Simulation summary

Formula, Symmetry, Case, Method, Remark, Result, experiment
GaAl3N4, P-43m, holes, r2SCAN with spin–orbit coupling, -, highest power factor over relaxation time (300 K) 43 ×10¹⁰ W/(m K² s); highest power factor over relaxation time (600 K) 92 ×10¹⁰ W/(m K² s); highest power factor over relaxation time (900 K) 130 ×10¹⁰ W/(m K² s), -
LiBaAgGeS4, I-4, at 300 K, DFT-r2SCAN, -, lattice thermal conductivity 1.1 W/(m K); isotopically pure lattice thermal conductivity 1.1 W/(m K); lattice thermal conductivity in 100 nm grains 0.81 W/(m K); lattice thermal diffusivity 0.68 mm²/s; isochoric heat capacity 1.63 MJ/(m³ K); heat capacity weighted anharmonic linewidth percent of frequency 4.9, -
rhombohedral In3Au4La, #166, -, DFT-r2SCAN, -, formation energy -0.49 eV/atom, -
tetragonal ZnCu2Ir, #123, -, DFT-r2SCAN, -, quadrupole coupling size (Zn) 17.0 MHz; highest NQR line (Zn) 5.11 MHz, -
rhombohedral Cu3PtPd3, #148, -, DFT-r2SCAN, -, permittivity at 633 nm (ε1) -12; permittivity at 633 nm (ε2) 19, -
monoclinic Al3NiCa, #11, -, DFT-r2SCAN, -, colour CIELAB (L*) 79; colour CIELAB (a*) -1; colour CIELAB (b*) 3; colour CIELAB (C*) 3, -
rhombohedral TiY3Tl3S8, #166, -, r2SCAN+rVV10, -, field gradient Vzz (Tl) -9.93 ×10²¹ V/m²; field gradient's asymmetry (Tl) 0.18; field gradient Vzz (Y) 3.38 ×10²¹ V/m²; field gradient's asymmetry (Y) 0.26; field gradient Vzz (Ti) -0.40 ×10²¹ V/m²; field gradient's asymmetry (Ti) 0.00, -
orthorhombic copper(I) dicyanamide, #63, +2% biaxial strain in the (010) plane, DFT (LDA), doubtful: it relaxed to a cell whose proportions differ from the given one's by over 8%, lowest optical phonon at the zone centre (negative if imaginary) 15.48 cm⁻¹, -
rhombohedral Cu5Pd12Sr2, #166, -, DFT-r2SCAN, -, mean Bader charge (Sr) 1.42 e; mean Bader charge (Pd) -0.32 e; mean Bader charge (Cu) 0.19 e, -
SrAl2O4, Fd-3m, -, DFT-HSE06, doubtful: it includes the strain energy of another functional's geometry, formation energy -2.84 eV/atom, "SrAl2O4 (P21): formation enthalpy -2325 kJ/mol (298 K, Barin's thermochemical tables)"
trigonal Al2NbZr3C2, #156, on the lattice of Zr3NbIn2C2, DFT-r2SCAN, -, density of states within about 0.2 eV of the Fermi level 0.373 states/eV per atom; shear modulus (Hill average) 85.84 GPa; Young's modulus (Hill average) 201.8 GPa; elastic constant C11 225.6 GPa; elastic constant C12 36.40 GPa; elastic constant C13 55.56 GPa, -
TiPt6Pd, P4/mmm, "+2% biaxial strain in the (001) plane, other dimensions held", DFT-HSE06, -, lowest optical phonon at the zone centre (negative if imaginary) 82.62 cm⁻¹, -
tetragonal Sn5Sb4Se, #139, -, r2SCAN+rVV10, -, plasma frequency 6.73 eV; rms Fermi velocity 11.3 ×10⁵ m/s; resistivity times mean free path 13.1 ×10⁻¹⁶ Ω m²; lowest plasma frequency 6.17 eV; highest plasma frequency 6.99 eV; resistivity times mean free path along best axis 12.1 ×10⁻¹⁶ Ω m², -
tetragonal In2TeSe4, #87, "nitrogen replacing selenium (N_Se), in the growth that favours it most", r2SCAN+rVV10 with HSE06 band edges, -, formation energy with Fermi level at valence band top (charge +1) 3.33 eV; formation energy with Fermi level at valence band top (charge 0) 3.57 eV; formation energy with Fermi level at valence band top (charge -1) 4.37 eV, -
monoclinic SnNa2Cl5F, #8, -, DFT-PBEsol, -, mean electronic relative permittivity 2.893; long-wavelength refractive index (mean over directions) 1.701, -
wurtzite ZnO, P63mc, S on O's site next to a vacancy of O, DFT-HSE06, -, binding energy (positive if they attract) (S_O(0) + v_O(+2) → S_O–v_O(+2)) 0.13 eV; binding energy (positive if they attract) (S_O(0) + v_O(0) → S_O–v_O(0)) 0.10 eV, -
SrGa4S7, Pmn21, -, DFT-r2SCAN, -, r2SCAN gap without the coupling 3.15 eV, -
hexagonal In3ZnSc5, #193, -, DFT-r2SCAN, -, unscreened plasma energy of free electrons 1.76 eV; least unscreened plasma energy over polarisations 1.53 eV; lowest plasmon 13.15 eV; plasmonic quality −ε1/ε2 at 633 nm 0.40; sunlight absorbed by an opaque piece 43 %; daylight through a 10 nm film 41 %, -
orthorhombic W4V5S, #63, -, DFT-r2SCAN, -, density 11.93 g/cm³; energy above competing phases 70 meV/atom; cohesive energy 6.08 eV/atom; states at Fermi level 0.46 per eV per atom, -
La2Zn4GaGe3, P-4m2, -, DFT-r2SCAN, -, "electrons per atom (filled shells, Ga 4s) 1.4; band centre from the Fermi level (filled shells, Ga 4s) -6.53 eV; electrons per atom (filled shells, Ga 4p) 2.5; band centre from the Fermi level (filled shells, Ga 4p) -3.33 eV; electrons per atom (filled shells, Ge 4s) 1.5; band centre from the Fermi level (filled shells, Ge 4s) -9.20 eV", -
trigonal Sn2ZrSc3N2, #156, -, DFT-r2SCAN, -, states at the Fermi level 0.37 per eV per atom, -
inverse spinel iron orthotitanate, #74, -, optB86b-vdW, -, net magnetic moment 0.03 μB/atom, "Fe2TiO4 (ulvöspinel, Fd-3m): saturation moment per atom 0.029 μB (in a saturating field, approximate; weak net moment of a nominal antiferromagnet)"
PdAl2, Fm-3m, +3.6% biaxial strain in the (001) plane, DFT-r2SCAN, -, "density of states within about 0.2 eV of the Fermi level 0.375 states/eV per atom; mean Fermi velocity 10.72 10⁵ m/s; energy relative to the unstrained cell 20.11 meV/atom; mean in-plane stress, positive in tension 5.016 GPa", -
"a-Se-Te-Ge (38 at.% Te and 14 at.% Ge, balance Se)", -, -, r2SCAN+rVV10, a learned potential made the glass; this method failed its lab check; its conductivities tend to be low, Allen-Feldman thermal conductivity (600 K) 0.128 W/(m K), -
orthorhombic palladium monogermanide(111) surface, -, -, r2SCAN+rVV10, -, work function 4.72 eV, -
amorphous C51Si49 at 2.469 g/cm³, -, -, r2SCAN+rVV10, a learned potential made the glass; the glass is under strong stress, harmonic heat capacity (100 K) 0.178 J/(g K); harmonic heat capacity (150 K) 0.360 J/(g K); harmonic heat capacity (200 K) 0.528 J/(g K); harmonic heat capacity (250 K) 0.668 J/(g K); harmonic heat capacity (300 K) 0.780 J/(g K); harmonic heat capacity (400 K) 0.934 J/(g K), -
triclinic Ba4GeN4, #2, -, DFT-r2SCAN, -, energy above hull 44 meV/atom; cohesive energy 4.12 eV/atom; density 6.01 g/cm³, -
hexagonal InAgGd, #189, on the lattice of GdCuIn, DFT-PBEsol, -, net magnetic moment 2.39 μB/atom, -
BaLa2IrO6(O2), P2/m, at 300 K, DFT-r2SCAN, -, median free path (heat carriers) 14 nm; median speed (heat carriers) 2.4 km/s; median lifetime (heat carriers) 5.8 ps, -
Bi2Ge3Te6, R-3m, holes, HSE06 with spin–orbit coupling, -, Seebeck coefficient at 900 K (doping 1e+20 per cm³) 251 μV/K, -
rhombohedral K2AtCl, #166, -, r2SCAN+rVV10, -, energy above hull 26 meV/atom; density 3.57 g/cm³; formation energy with spin-orbit coupling -1.804 eV/atom, -
MnPd5Au2, I4/mmm, -, DFT-r2SCAN, -, resistivity times mean free path along worst axis 14.4 ×10⁻¹⁶ Ω m², -